Computed values

| Crystal | Symmetry | Method | Remark | Result | observed |
|---|---|---|---|---|---|
| AsGa4Sb3 | P-43m | HSE06+D3 | - | calculated least direct gap 0.87 eV; calculated band gap with spin-orbit coupling 0.30 eV; density 5.70 g/cm³; energy above competing phases 24 meV/atom | GaAs0.25Sb0.75 (alloy, F-43m): band gap 0.68 eV (polycrystal, 300 K, optical) |
| AgPS2 | C2/c | HSE06 | - | calculated least direct gap 2.59 eV; calculated band gap with spin-orbit coupling 2.34 eV | - |
| Cu2O6SeTi | P-1 | r2SCAN+rVV10 | - | calculated least direct gap 1.29 eV | - |
| Cl8K6Sr | Fm-3m | HSE06 | - | calculated least direct gap 6.69 eV; calculated band gap with spin-orbit coupling 6.65 eV | - |
| K2NdErTe4 | P2/m | HSE06 | 4f levels left out | calculated least direct gap 1.86 eV; calculated band gap with spin-orbit coupling 1.56 eV; calculated least direct gap with spin-orbit coupling 1.56 eV | - |
| Pd3Sb4U3 | I-43d | r2SCAN | - | calculated least direct gap 0.18 eV; calculated band gap with spin-orbit coupling 0.14 eV | - |
| KInSiSe2S | C2/m | HSE06 | - | calculated least direct gap 2.20 eV; calculated band gap with spin-orbit coupling 2.01 eV | - |
| CaLa2O6Ti | R-3 | r2SCAN | - | calculated least direct gap 3.78 eV | - |
| Cs2RbKI4 | P2/m | HSE06 | - | calculated least direct gap 4.93 eV; calculated band gap with spin-orbit coupling 4.59 eV; calculated least direct gap with spin-orbit coupling 4.59 eV | - |
| Be3Te4Zn | Pmn21 | HSE06+D3 | - | calculated least direct gap 2.68 eV; calculated band gap with spin-orbit coupling 2.16 eV; density 5.52 g/cm³; energy above competing phases 16 meV/atom | - |
| RbPu(AsO4)2 | P-1 | HSE06 | - | calculated least direct gap 2.76 eV | - |
| FrLiS | P4/nmm | HSE06 | - | calculated least direct gap 3.26 eV; calculated band gap with spin-orbit coupling 3.16 eV; calculated least direct gap with spin-orbit coupling 3.16 eV | - |
| Gd3O6Y | R-3 | HSE06 | - | calculated least direct gap 5.52 eV | - |
| CaHfS3 | Pnma | HSE06 | - | calculated least direct gap 2.34 eV; calculated band gap with spin-orbit coupling 2.28 eV | - |
| C11H16Cl4 | P21 | HSE06 | - | calculated least direct gap 4.79 eV; calculated band gap with spin-orbit coupling 4.78 eV | - |
| KBeCl2F | Pnma | HSE06 | - | calculated least direct gap 6.75 eV | - |
| La3Al2MoO9 | P-3m1 | HSE06 | - | calculated least direct gap 2.08 eV | - |
| BPS4 | I222 | HSE06 | - | calculated least direct gap 3.27 eV | BPS4 (alloy, Ibam): band gap 3.3 eV (UV-vis-NIR spectroscopy) |
| FeP4 | C2/c | HSE06 | - | calculated least direct gap 2.18 eV; calculated band gap with spin-orbit coupling 1.91 eV | FeP4 (monoclinic, P21/c): band gap 0.32 eV (300 K, thermal gap, twice the resistivity activation energy, resistivity vs temperature) |
| BeCl6Li4 | Cc | HSE06 | - | calculated least direct gap 7.30 eV; calculated band gap with spin-orbit coupling 7.29 eV | - |
| Cl8FeHg2K | P-1 | HSE06 | - | calculated least direct gap 2.87 eV; calculated band gap with spin-orbit coupling 2.82 eV | - |
| FeK3Np2O9 | P-3m1 | HSE06 | - | calculated least direct gap 3.27 eV | - |
| Ba10O11Ru | Immm | r2SCAN | - | calculated least direct gap 0.30 eV | - |
| CrSe3Th | Pnma | HSE06 | - | calculated least direct gap 1.83 eV; calculated band gap with spin-orbit coupling 1.62 eV | - |
| Bi2Ca2Se5 | P-3m1 | HSE06 | - | calculated least direct gap 1.44 eV; calculated band gap with spin-orbit coupling 0.70 eV; calculated least direct gap with spin-orbit coupling 0.70 eV | - |
| InVO4 | Cmcm | GW (G0W0@r2SCAN) | - | calculated least direct gap 5.37 eV; quasiparticle weight at valence top 0.75; quasiparticle weight at conduction bottom 0.76; calculated band gap with spin-orbit coupling 5.37 eV; calculated least direct gap with spin-orbit coupling 5.37 eV | - |
| Bi2O3 | P-421c | HSE06 | - | calculated least direct gap 2.66 eV; calculated band gap with spin-orbit coupling 2.48 eV | band gap 2.58 eV (β, tetragonal), band gap 2.58 eV (β, indirect) |
| Na2MgGeTe4 | I-4 | HSE06 | - | calculated least direct gap 2.17 eV | - |
| Ni(NO3)2·4H2O | P-1 | HSE06 | - | calculated least direct gap 5.30 eV | - |
| BaMgO8Si2Sr2 | P-3m1 | HSE06 | - | calculated least direct gap 6.83 eV | - |
| Br9Cs3Nb2 | P63/mmc | HSE06 | - | calculated least direct gap 1.19 eV | - |
| Cl9HgMn2Rb3 | P-3m1 | HSE06 | - | calculated least direct gap 2.85 eV; calculated band gap with spin-orbit coupling 2.78 eV | - |